crystal & symmetry & case & theory & remark & result & expt. \\
\hline
TaW$_{3}$Mo$_{4}$ & No. 47 & - & DFT-PBEsol & - & lowest Γ-point phonon frequency excluding acoustic modes (imaginary reported as negative) 99.95 cm⁻¹ & - \\
triclinic TlAg2PtCl8 & P-1 & - & r2SCAN+rVV10 & - & E$_{f}$ -0.73 eV atom⁻¹ & - \\
orthorhombic Sb$_{2}$Se$_{3}$ & - & Sb-site Al (Al$_{\mathrm{Sb}}$), 4c site (0.36, 0.25, 0.96), most favorable growth conditions for this defect & r2SCAN+rVV10 with HSE06 band edges & further charges may be stable & formation energy E$_{f}$ of the defect with charge 0 for a Fermi level at the top of the valence band 0.56 eV & - \\
NiTi2(PO4)3 & R-3c & - & DFT-HSE06 & - & computed E$_{g}$ (direct) 0.50 eV & - \\
Sc29Ta8Ag38Al5 & I-42m & - & DFT-r2SCAN & - & D$_{calc}$ 7.61 g/cc; signed distance to the hull of all other phases (positive above) 58 meV atom⁻¹; E$_{coh}$ 4.07 eV atom⁻¹; D(E$_{F}$) 0.66 per eV per atom & - \\
tetragonal BaTiO$_{3}$ & - & Ba-site Cu (Cu$_{\mathrm{Ba}}$) & DD-RSH-CAM & By its imaginary polar vibration the perfect crystal would distort at 0 K, and these numbers are for the undistorted form & ZPL (e⁻ capture at q = +1) 3.65 eV; lattice reorganization energy λ (e⁻ capture, initial q = +1) 1.40 eV; mean phonon energy ħω for electron capture at q = +1 77 meV; lower-bound Huang-Rhys factor for capture of an electron by the defect with charge +1 18.1; classical ΔE$_{b}$ for nonradiative electron capture at charge +1 0.90 eV; luminescence peak if a centre of charge +1 captures an electron radiatively 2.25 eV & - \\
LaPdAl$_{2}$Ge & No. 107 & - & DFT-r2SCAN & - & DOS at the Fermi level 0.26 per eV per atom & - \\
BaSrPdCu & No. 160 & - & r2SCAN+rVV10 & - & zz component of the Cu electric-field-gradient tensor in its principal axis system 6.21 ×10²¹ V/m²; EFG asymmetry (Cu) 0.00; Cu quadrupolar coupling constant C$_{Q}$ (absolute value) 33.0 MHz; highest NQR transition frequency for Cu 16.5 MHz & - \\
V$_{2}$Te$_{2}$O$_{7}$F$_{2}$ & No. 2 & - & r2SCAN+U+rVV10 & - & effective hole mass in the layer plane 8.6 m_e; m*$_{DOS}$,h 9.8 m_e; N$_{v}$ at room temperature 7.7e+20 per cm³; spacing between the uppermost valence band and the next one of like spin 0.00 eV; energy distance to the opposite-spin VBM 1.36 eV & - \\
In$_{3}$AlP$_{4}$ & No. 215 & P-on-In antisite defect (P$_{\mathrm{In}}$) & r2SCAN with HSE06 band edges & - & transition level ε(+2/+1) measured from the VBM 1.05 eV; transition level ε(+2/+1) measured down from the CBM 0.95 eV; transition level ε(+1/0) measured from the VBM 1.29 eV; transition level ε(+1/0) measured down from the CBM 0.72 eV; transition level ε(0/-1) measured from the VBM 1.79 eV; transition level ε(0/-1) measured down from the CBM 0.21 eV & - \\
NaTl2GaF6 & Fm-3m & - & DFT-r2SCAN & - & average QTAIM charge of Na 0.91 e; average QTAIM charge of Tl 0.89 e; average QTAIM charge of Ga 2.18 e; average QTAIM charge of F -0.81 e & - \\
K$_{2}$ZrF$_{6}$ & No. 15 & - & DFT-r2SCAN & - & 44 component of the elastic stiffness tensor in Voigt notation 18.5 GPa; 55 component of the elastic stiffness tensor in Voigt notation 23.5 GPa; 66 component of the elastic stiffness tensor in Voigt notation 20.1 GPa; 15 component of the elastic stiffness tensor in Voigt notation 0.5 GPa; 25 component of the elastic stiffness tensor in Voigt notation -8.6 GPa; 35 component of the elastic stiffness tensor in Voigt notation -7.8 GPa & - \\
LiAgGa2O4 & P-3m1 & Mg on Ga's site & a hydrogen-like model (on r2SCAN's band mass) & a hydrogen-like estimate & acceptor transition level relative to the valence band maximum 0.07 eV; min(E$_{T}$ − E$_{V}$, E$_{C}$ − E$_{T}$) for the deepest defect level 0.07 eV & - \\
Sc$_{3}$IrIn$_{3}$Si$_{2}$ & No. 189 & - & DFT-r2SCAN & - & free-carrier plasma energy without interband screening 2.85 eV; smallest eigenvalue of the unscreened plasma frequency tensor 2.79 eV; lowest plasmon excitation energy 14.21 eV; solar absorptivity of the opaque material 51 %; luminous transmittance T$_{lum}$ for a 10 nm thin film 24 %; hyperbolic bandwidth 0.00 eV & - \\
Cs2Rb2Mg4Sb3As & I4mm & - & DFT-PBEsol & doubtful & average high-frequency dielectric constant 7.729; orientationally averaged refractive index in the long-wavelength limit 2.780 & - \\
Mo$_{3}$S$_{2}$SeTe$_{3}$ & No. 8 & at 4 GPa & r2SCAN+D3(BJ) & - & computed E$_{g}$^dir 1.048 eV & - \\
Ca$_{3}$Mg$_{3}$In$_{2}$Ga & No. 189 & - & DFT-r2SCAN & - & ρλ figure of merit along the worst transport axis 22.4 ×10⁻¹⁶ Ω m² & - \\
Mg$_{2}$ScNbO$_{6}$ & No. 146 & - & DFT-r2SCAN & - & effective mass of holes in the a–b plane 2.6 m_e; hole effective mass along [001] 2.9 m_e & - \\
Sc$_{4}$CuC$_{2}$ & No. 63 & - & DFT-r2SCAN & - & minimum Sc–C interatomic distance 2.27 Å; minimum Sc–Cu interatomic distance 2.67 Å & - \\
LuAsTe & No. 129 & - & BEEF-vdW & - & D(E) averaged from about 0.2 eV below to about 0.2 eV above E$_{F}$ 0.360 states/eV per atom & - \\
Ni$_{2}$AuAl$_{5}$ & No. 3 & - & SevenNet-l3i5 (machine-learned potential) & - & lowest Γ-point phonon frequency excluding acoustic modes (imaginary reported as negative) 14.71 cm⁻¹ & - \\
Ti$_{2}$Au & No. 139 & neutral Ti monovacancy (V$_{\mathrm{Ti}}$), 27-site supercell, μ_Ti at the Ti-rich limit & r2SCAN+SOC & doubtful: it includes the strain energy of another functional's geometry & E$_{f}$ 2.96 eV & - \\
IrCo$_{7}$Ni$_{2}$ & No. 12 & (100) face, 6.2 Å thick layer & PBEsol+SOC & - & work function Φ 4.56 eV & - \\
RbScSSe & No. 160 & - & DFT-PBEsol & - & lowest Γ-point phonon frequency excluding acoustic modes (imaginary reported as negative) 80.58 cm⁻¹; average high-frequency dielectric constant 6.371; orientationally averaged refractive index in the long-wavelength limit 2.524; linear birefringence (e-ray index minus o-ray index) -0.434 & - \\
Bi$_{6}$MnTe$_{10}$ & No. 166 & - & r2SCAN+rVV10 & - & shear modulus of elasticity 18.5 GPa; Young's modulus E 46.3 GPa; lateral contraction ratio ν 0.25; D$_{calc}$ 7.49 g/cc; incompressibility K 29.1 GPa; A^U 1.2 & - \\
PdPtF$_{6}$ & No. 148 & - & r2SCAN and HSE06 & - & ε$_{s}$ 5.0 & - \\
Y$_{2}$ScAg$_{2}$ & No. 127 & - & DFT-r2SCAN & - & zz component of the Ag electric-field-gradient tensor in its principal axis system 9.92 ×10²¹ V/m²; EFG asymmetry (Ag) 0.04 & - \\
InGa$_{2}$AlSb$_{2}$As$_{2}$ & No. 8 & under uniaxial strain of -3% in the [001] direction & DFT (LDA) & - & lowest Γ-point phonon frequency excluding acoustic modes (imaginary reported as negative) 45.47 cm⁻¹ & - \\
Sc2ZrIr & Cmcm & - & DFT-r2SCAN & - & electronic density of states N(E$_{F}$) with SO coupling 0.84 per eV per atom; cohesive energy with SOC 5.58 eV atom⁻¹ & - \\
WMoS$_{3}$Se & - & S-site As (As$_{\mathrm{S}}$) (site 2 of 3) in a sheet, x_As = 16.7% & DFT (LDA) & doubtful & work function Φ 5.72 eV & - \\
rhombohedral SiSbTe3 & R-3 & - & DFT (LDA) & - & computed band-gap energy 0.32 eV & band gap = 0.6 eV (powder, optical absorption edge) \\
Ti$_{3}$GaH & No. 221 & - & DFT-r2SCAN & - & DOS at the Fermi level 0.77 per eV per atom & - \\